DFT results

intermetallic V15Al (Pm-3m, no. 221) by r²SCAN -> E_form -0.1 eV per atom
K3HSe2O8 (C2/c) by r²SCAN -> ratio of bulk modulus to shear modulus 1.92, longitudinal wave velocity 3.78 km s⁻¹, v_t 2.09 km s⁻¹, average sound speed v_avg 2.33 km s⁻¹, Debye temperature 279 K, minimum lattice thermal conductivity κ_min 0.72 W/(m·K)
Tl2MgSn2S6 (C2/m) by r2SCAN+rVV10 -> density of states effective mass for electrons 0.98 m0, effective density of states in the conduction band at room temperature 2.4e+19 cm^-3, energy separation to the next conduction band 0.56 eV, hole effective mass 0.48 m0, m_dh* 0.86 m0, effective DOS N_v (T = 300 K) 2e+19 cm^-3
cesium uranium iodide (CsUI6) (R-3, no. 148) by r2SCAN+U shifted to the HSE06 gap -> theoretical blueshift of the absorption onset from the bandgap 0.02 eV, absorption threshold for vertical transitions at α = 10 μm⁻¹ 2.00 eV, 589 nm absorption coefficient due to k-conserving transitions 17 per μm, maximum theoretical PV efficiency for a 0.5-micrometer-thick absorber (direct absorption only) 24.8 %
Na5B2P3O13 (P21) by r²SCAN -> volume 12 Å³/atom [lab value: volume 11.79 Å³/atom (diffraction)]
intermetallic La12MgCo6 (Im-3, no. 204) by r2SCAN+SOC -> magnetic anisotropy constant K 0.16 MJ/m³, anisotropy energy E_ani 0.088 meV per magnetic atom
L12 Zr3Al(110) surface, top layer a half layer of ZrAl, then 2 Zr by r²SCAN -> E_vac − E_F 3.9 eV
F-43m InAs(110) on Imma MgB7(011) by r2SCAN+rVV10 -> work of separation 1.68 J/m², shortest film–substrate distance 2.16 Å, interface dipole Δ -0.887 eV
Ti2Zr4N3 (Cm) by PBEsol -> Debye temperature from elastic constants 505.7 K
kesterite CZGeS, electrons as charge carriers by HSE06+SOC -> maximum PF/τ at room temperature with a Seebeck coefficient of at least 100 μV/K in magnitude 4.4 ×10¹⁰ W/(m K² s)
sodium magnesium arsenide (NaMgAs) (P4/nmm, no. 129), (101) facet, top layer Na, then Mg, from the bulk band edges by r²SCAN -> E_vac − E_VBM 3.5 eV
dialuminum tritelluride (Al2Te3) (Cm, no. 8) by r²SCAN -> volume 33 Å³/atom
Y2Zn2In (P4/mbm) by r²SCAN -> E_form -0.5 eV per atom
erbium manganese silicide (ErMnSi) (Pnma, no. 62) by r2SCAN, for the best-conducting or the mean polarisation (remark: above a zero of ε1 at 0.64 eV that is too damped to count) -> ħω_p of the lowest plasmon (most conductive polarisation or polarisation average) 16.25 eV
Ti2CuGe (P4/mmm) by HSE06 -> lowest zone-center optical phonon frequency (negative if imaginary) 127.5 cm^-1
intermetallic Zr6MnFe (Amm2, no. 38) by r²SCAN -> Mn-site V_zz 5.24 ×10²¹ V/m², η of the EFG at Mn 0.23, unsigned quadrupole coupling constant (QCC) of Mn 41.9 MHz, Mn NQR frequency ν_NQR (highest line) 12.4 MHz, Fe-site V_zz 4.37 ×10²¹ V/m², η of the EFG at Fe 0.06